Calculated properties

Ni6ZnAl8 (space group R-3) by DFT-r2SCAN => reflectivity (450 nm) 37 %, reflectivity (550 nm) 47 %, reflectivity (633 nm) 47 %, reflectivity (650 nm) 48 %
C₁₂H₁₂CdCl₂N₂O₂ (space group P1̄, No. 2) by r2SCAN + SOC => r2SCAN band gap with spin-orbit coupling 2.89 eV
TlHCl2 (space group I4/mcm) by r2SCAN+rVV10 => E above hull 0.0 meV atom⁻¹, E_coh 2.76 eV/atom, ρ_calc 4.85 g/cc, spin-orbit-corrected formation energy per atom -0.884 eV/atom
amorphous hafnium aluminum oxynitride (Hf₀.₈₉Al₀.₁₁O₁.₇₄₈N₀.₁₃₂) by r2SCAN+rVV10 (remark: a learned potential made the glass; this method failed its lab check; its conductivities tend to be low) => thermal conductivity (Allen-Feldman, 300 K) 0.841 W/m·K, thermal diffusivity D at T = 300 K 0.330 mm²/s
Lu₄Zr₃O₁₂ (space group P1̄, No. 2), vanadium-on-Zr substitution (site 2 of 2), 1 in every 6 substituted by DFT-r2SCAN => theoretical maximum gap around the Fermi energy 1.492 eV, theoretical E_gap (HOMO-LUMO) 0.950 eV
HfGeS (space group P4/nmm, No. 129) by DFT-r2SCAN => atomic volume 17.4 A^3/atom [experiment: volume 17.25 Å³/atom (diffraction)]
Ba₂Pt₆InSi (space group C2/m, No. 12) by DFT-r2SCAN (remark: metallic, and in good metals electrons carry most of the heat) => Pugh's ductility index (B/G) 3.05, speed of longitudinal sound waves 3.49 km s⁻¹, shear-wave speed cs 1.67 km s⁻¹, average elastic wave velocity vm 1.88 km s⁻¹, ΘD 198 K, minimal lattice thermal conductivity (k_min) 0.48 W/m·K
C13H6F5NO2 (space group P-1) by r2SCAN+rVV10 => E above hull 308 meV atom⁻¹, E_coh 5.30 eV/atom, ρ_calc 1.89 g/cc
Sc₄NiCu₂Al (space group R3̄m, No. 166) by DFT-r2SCAN => unscreened Drude plasma energy 4.28 eV, lowest bare plasma energy over all polarisations 3.85 eV, energy of the lowest-lying plasmon 13.53 eV, percentage of solar radiation absorbed by an opaque slab 44 %, visible transmittance T_vis at a film thickness of 10 nm 35 %, hyperbolic bandwidth 0.00 eV
Ba₃Pt₂ (space group R3̄m, No. 166) by r2SCAN+rVV10 => intraband plasma frequency 2.54 eV, r.m.s. Fermi speed 5.29 ×10⁵ m/s, product of resistivity and mean free path 40.7 ×10⁻¹⁶ Ω m², ωp,min 2.51 eV, maximum plasma energy ħω_p 2.56 eV, product of bulk resistivity and mean free path (ρ0λ) along the optimal axis 40.6 ×10⁻¹⁶ Ω m²
Pb₂(BO₃)Br (space group P321, No. 150), Br vacancy by DFT-HSE06 => (+/0) thermodynamic transition level above the valence band edge 3.54 eV, (+/0) thermodynamic transition level below the conduction band edge 0.74 eV, (0/-) thermodynamic transition level above the valence band edge 3.82 eV, (0/-) thermodynamic transition level below the conduction band edge 0.47 eV
LaMg₈Pd₄ (space group I4/mmm, No. 139) by DFT-r2SCAN => closest Mg–Pd contact distance 2.77 angstrom, closest La–Mg contact distance 3.21 angstrom
olivine-type lithium lutetium orthosilicate by DFT-r2SCAN => vibrational Helmholtz free energy at 50 K 78 meV atom⁻¹, vibrational Helmholtz free energy at 100 K 76 meV atom⁻¹, vibrational Helmholtz free energy at 200 K 68 meV atom⁻¹, vibrational Helmholtz free energy at 298 K 53 meV atom⁻¹, vibrational Helmholtz free energy at 600 K -28 meV atom⁻¹, vibrational Helmholtz free energy at 1000 K -188 meV atom⁻¹
Na₂Cr₃NbSe₈ (space group P2/m, No. 10) by DFT-r2SCAN => formation energy -0.99 eV/atom
Mn3Ge5 (space group P-4n2) by DFT-r2SCAN => ρ_calc 7.28 g/cc
CsNa₂Cl₃ (space group P3̄m1, No. 164) by DFT (LDA) => bulk modulus B0 26 GPa
KNa₂AsS₄ (space group I4̄2m, No. 121) by r2SCAN+rVV10 => formation energy -0.96 eV/atom
dicobalt nitride (Co₂N) (space group P3̄1m, No. 162) by MS0 (remark: doubtful: it includes the strain energy of another functional's geometry) => formation energy 0.26 eV/atom
La₄Pd₁₂Ga (space group Im3̄m, No. 229) by DFT-r2SCAN => 4s-projected electron count per Ga site in the occupied bands 1.2, Ga 4s-band center vs. EF (occupied states) -7.40 eV, 4p-projected electron count per Ga site in the occupied bands 2.2, Ga 4p-band center vs. EF (occupied states) -3.14 eV
C₁₀H₁₂N₂O₅ (space group P2₁, No. 4) by r2SCAN+rVV10 => average Bader volume per C atom 7.4 Å3, average Bader volume per H atom 5.5 Å3, average Bader volume per O atom 15.3 Å3, average Bader volume per N atom 13.6 Å3
Ca₂MgSb₂ (space group Cmc2₁, No. 36) by r2SCAN+rVV10 => electron effective mass m* 0.32 mₑ
molybdenite (moly disulfide) (space group P6₃/mmc, No. 194), valence-band holes by HSE06 + SOC => Seebeck coefficient (1e+18 cm⁻³ doping, 300 K) 446 uV/K, Seebeck coefficient (1e+19 cm⁻³ doping, 300 K) 251 uV/K, Seebeck coefficient (1e+20 cm⁻³ doping, 300 K) 91 uV/K, Seebeck coefficient (1e+21 cm⁻³ doping, 300 K) 22 uV/K
RbZnIn₂Br₅ (space group I4/mcm, No. 140) by r2SCAN+rVV10 => electron effective mass m* 0.64 mₑ
Y₂H₂TeSe (space group P3̄m1, No. 164) by r2SCAN shifted to the HSE06 gap => static index of refraction (electronic only) 2.86, electronic dielectric constant 8.19, RI at 589 nm 3.15, birefringence in the long-wavelength limit 0.062, birefringence Δn at 589 nm 0.062, direct absorption onset at α = 1 μm⁻¹ 2.49 eV
Ru₂NiAl₂ (space group I4mm, No. 107), -1.2% axial strain in the [001] direction by PET-OMat-S (machine-learned potential) => strain energy Es 0.880 meV atom⁻¹, uniaxial stress (tension positive) -1.743 GPa
LiY₂Os (space group Fm3̄m, No. 225) by DFT-r2SCAN => partial DOS of Y 4d states at EF per eV and Y atom 0.75, partial DOS of Os 5d states at EF per eV and Os atom 0.39
NbMn4Pt (space group F-43m) by DFT-r2SCAN => real dielectric function ε1(633 nm) -0.25, ε″(633 nm) 34
LaAu₂Al₃ (space group P6/mmm, No. 191), (112̄0) slab by DFT-r2SCAN => specific surface energy 1.19 J/m^2
hexagonal boron nitride, P-on-N substitution by DFT-HSE06 => ZPL position for hole capture by a center of charge -1 4.90 eV, Franck-Condon shift dFC for capture of a hole by a center of charge -1 0.64 eV, average phonon energy for hole capture in charge state -1 84 meV, lower limit of the Huang-Rhys parameter for hole capture at q = -1 7.6, classical hole capture barrier from the configuration coordinate diagram (initial charge -1) 7.05 eV, peak photon energy emitted if hole capture by the -1 charge state is radiative 4.26 eV
AgZnF₆ (space group P3̄1c, No. 163) by DFT-r2SCAN => one-dimensional r.m.s. amplitude of vibration of silver atoms at 298 K 0.082 angstrom, one-dimensional r.m.s. amplitude of vibration of zinc atoms at 298 K 0.092 angstrom, one-dimensional r.m.s. amplitude of vibration of fluorine atoms at 298 K 0.119 angstrom
tetragonal tantalum oxide phosphate, temperature: 300 by Boltzmann equation in r2SCAN+rVV10 => direction-averaged lattice thermal conductivity κL at 300 K from dispersion-corrected r2SCAN 12.6 W/m·K, κ_lat along the lowest-conductivity axis (T = 300 K, BTE, r²SCAN) 10.31 W/m·K, r2SCAN Boltzmann-transport lattice thermal conductivity anisotropy (highest/lowest direction) at 300 K 1.33, average phonon broadening relative to mode frequency at 300 K from the BTE with the r2SCAN functional 1.13 %, coherence fraction κC/(κP + κC) at 300 K from r2SCAN BTE calculations 1.54 %
RbHfBr₃ (space group P6₃/mmc, No. 194) by DFT-PBEsol => ρ_calc 5.547 g/cc, mean nearest-neighbour (NN) spacing 2.907 angstrom, lattice constant a 7.856 angstrom, average nearest-neighbor distance at the 8-coordinate Hf site 2.762 angstrom